{"formula": "W₂Co₅Rh intermetallic", "sg": "Amm2, No. 38", "xc": "DFT-r2SCAN", "largest spin magnetic moment in an atom-centered sphere [μ_B]": 1.24}
{"formula": "VO2", "sg": "P4/ncc", "xc": "r2SCAN+U", "largest spin magnetic moment in an atom-centered sphere [μ_B]": 0.73, "splitting between spin-up and spin-down bands averaged over the top 1 eV of filled states [eV]": 0.002, "average spin splitting in the lowest 1 eV of unoccupied states [eV]": 0.002, "energy of the most stable non-altermagnetic spin configuration with respect to the most stable altermagnetic one [meV per magnetic atom]": 0.2}
{"formula": "sodium osmium oxide (NaOsO₃)", "sg": "Pnma, No. 62", "xc": "DFT-r2SCAN", "largest spin magnetic moment in an atom-centered sphere [μ_B]": 1.04, "splitting between spin-up and spin-down bands averaged over the top 1 eV of filled states [eV]": 0.030, "average spin splitting in the lowest 1 eV of unoccupied states [eV]": 0.016, "energy of the most stable non-altermagnetic spin configuration with respect to the most stable altermagnetic one [meV per magnetic atom]": 52, "observed": "ordered moment 1 μB (for Os, by neutrons and x-rays)"}
{"formula": "calcium manganese oxide (Ca₂Mn₉O₁₃)", "sg": "P-1, No. 2", "xc": "r2SCAN+U", "largest spin magnetic moment in an atom-centered sphere [μ_B]": 4.17}
{"formula": "Y₂CoNi₂ intermetallic", "sg": "Immm, No. 71", "xc": "DFT-r2SCAN", "largest spin magnetic moment in an atom-centered sphere [μ_B]": 1.86}
{"formula": "AgNiCo3O8", "sg": "C2/m", "xc": "r2SCAN+U", "largest spin magnetic moment in an atom-centered sphere [μ_B]": 1.04}
{"formula": "La₂CoRu intermetallic", "sg": "P2₁/m, No. 11", "xc": "DFT-r2SCAN", "largest spin magnetic moment in an atom-centered sphere [μ_B]": 1.67}
{"formula": "SrFeIO₆", "sg": "P312, No. 149", "xc": "DFT-r2SCAN", "largest spin magnetic moment in an atom-centered sphere [μ_B]": 3.93}
{"formula": "barium aluminum ruthenium oxide (Ba₂AlRuO₆)", "sg": "Fm-3m, No. 225", "xc": "DFT-r2SCAN", "largest spin magnetic moment in an atom-centered sphere [μ_B]": 1.49}
{"formula": "FeAl(BO3)2", "sg": "R-3", "xc": "r2SCAN+U", "largest spin magnetic moment in an atom-centered sphere [μ_B]": 4.09}
{"formula": "LaCuNb₂O₇Cl", "sg": "P4/mmm, No. 123", "xc": "r2SCAN+U", "largest spin magnetic moment in an atom-centered sphere [μ_B]": 0.67}
{"formula": "yttrium rhodium fluoride (YRhF₇)", "sg": "P2₁/c, No. 14", "xc": "DFT-r2SCAN", "largest spin magnetic moment in an atom-centered sphere [μ_B]": 0.56, "energy of the most stable non-altermagnetic spin configuration with respect to the most stable altermagnetic one [meV per magnetic atom]": -3.4}
{"formula": "nickel tin sulfide (Ni₂SnS₃)", "sg": "P-3m1, No. 164", "xc": "DFT-r2SCAN", "largest spin magnetic moment in an atom-centered sphere [μ_B]": 1.26}
{"formula": "lanthanum cobalt gallium nitride (LaCo₂GaN)", "sg": "Cmcm, No. 63", "xc": "DFT-r2SCAN", "largest spin magnetic moment in an atom-centered sphere [μ_B]": 1.34, "energy of the most stable non-altermagnetic spin configuration with respect to the most stable altermagnetic one [meV per magnetic atom]": -85}
{"formula": "Pu3O8", "sg": "Cmc21", "xc": "r2SCAN+U", "largest spin magnetic moment in an atom-centered sphere [μ_B]": 2.76, "energy of the most stable non-altermagnetic spin configuration with respect to the most stable altermagnetic one [meV per magnetic atom]": -11}
{"formula": "cobalt titanium oxide (Co₃TiO₈)", "sg": "P6₃mc, No. 186", "xc": "r2SCAN+U", "largest spin magnetic moment in an atom-centered sphere [μ_B]": 0.96, "energy of the most stable non-altermagnetic spin configuration with respect to the most stable altermagnetic one [meV per magnetic atom]": -1.9}
{"formula": "barium uranium sulfide (Ba₄US₆)", "sg": "R-3c, No. 167", "xc": "r2SCAN+rVV10", "largest spin magnetic moment in an atom-centered sphere [μ_B]": 1.90, "splitting between spin-up and spin-down bands averaged over the top 1 eV of filled states [eV]": 0.000, "average spin splitting in the lowest 1 eV of unoccupied states [eV]": 0.008, "energy of the most stable non-altermagnetic spin configuration with respect to the most stable altermagnetic one [meV per magnetic atom]": 0.1}
{"formula": "magnesium iron indium oxide (MgFeInO₄)", "sg": "Imma, No. 74", "xc": "r2SCAN+U", "largest spin magnetic moment in an atom-centered sphere [μ_B]": 3.86}
{"formula": "barium fluoride (BaF₃)", "sg": "R-3m, No. 166", "xc": "DFT-r2SCAN", "largest spin magnetic moment in an atom-centered sphere [μ_B]": 0.60}
{"formula": "Rb2Fe2O(AsO4)2", "sg": "Pnma", "xc": "r2SCAN+U", "largest spin magnetic moment in an atom-centered sphere [μ_B]": 3.94, "splitting between spin-up and spin-down bands averaged over the top 1 eV of filled states [eV]": 0.001, "average spin splitting in the lowest 1 eV of unoccupied states [eV]": 0.00, "energy of the most stable non-altermagnetic spin configuration with respect to the most stable altermagnetic one [meV per magnetic atom]": 0.0}
{"formula": "chromium cobalt arsenide (CrCo₃As₄)", "sg": "Pm, No. 6", "xc": "DFT-r2SCAN", "largest spin magnetic moment in an atom-centered sphere [μ_B]": 2.62}
{"formula": "strontium manganese germanide (SrMnGe₂)", "sg": "P2₁/m, No. 11", "xc": "DFT-r2SCAN", "largest spin magnetic moment in an atom-centered sphere [μ_B]": 3.70}
{"formula": "MnIr3", "sg": "Pmmm", "xc": "DFT-r2SCAN", "largest spin magnetic moment in an atom-centered sphere [μ_B]": 3.48}
{"formula": "manganese indium fluoride (Mn₃In₂F₈)", "sg": "C2/m, No. 12", "xc": "r2SCAN+U+rVV10", "largest spin magnetic moment in an atom-centered sphere [μ_B]": 4.25}
{"formula": "MnPtO4", "sg": "P21/c", "xc": "r2SCAN+U", "largest spin magnetic moment in an atom-centered sphere [μ_B]": 2.57, "splitting between spin-up and spin-down bands averaged over the top 1 eV of filled states [eV]": 0.070, "average spin splitting in the lowest 1 eV of unoccupied states [eV]": 0.10, "energy of the most stable non-altermagnetic spin configuration with respect to the most stable altermagnetic one [meV per magnetic atom]": 2.0}
{"formula": "manganese tin telluride (MnSn₃Te₄)", "sg": "Cmmm, No. 65", "xc": "r2SCAN+rVV10", "largest spin magnetic moment in an atom-centered sphere [μ_B]": 4.48}
{"formula": "LaCo₂BC", "sg": "Cmcm, No. 63", "xc": "DFT-r2SCAN", "largest spin magnetic moment in an atom-centered sphere [μ_B]": 0.87}
{"formula": "LiTlMn2Br6", "sg": "C2/c", "xc": "r2SCAN+U+rVV10", "largest spin magnetic moment in an atom-centered sphere [μ_B]": 4.41, "splitting between spin-up and spin-down bands averaged over the top 1 eV of filled states [eV]": 0.035, "average spin splitting in the lowest 1 eV of unoccupied states [eV]": 0.024, "energy of the most stable non-altermagnetic spin configuration with respect to the most stable altermagnetic one [meV per magnetic atom]": -0.1}
{"formula": "iron ruthenium aluminum silicide (FeRuAlSi)", "sg": "F-43m, No. 216", "xc": "DFT-r2SCAN", "largest spin magnetic moment in an atom-centered sphere [μ_B]": 0.53}
{"formula": "GdBi intermetallic", "sg": "Fm-3m, No. 225", "xc": "r2SCAN+rVV10", "largest spin magnetic moment in an atom-centered sphere [μ_B]": 7.10}
{"formula": "cerium gold silicide (CeAu₂Si₂)", "sg": "I4/mmm, No. 139", "xc": "DFT-r2SCAN", "largest spin magnetic moment in an atom-centered sphere [μ_B]": 0.94, "observed": "ordered moment 1.29 μB (for Ce, 5 K, ordered moment of the A-type antiferromagnet)"}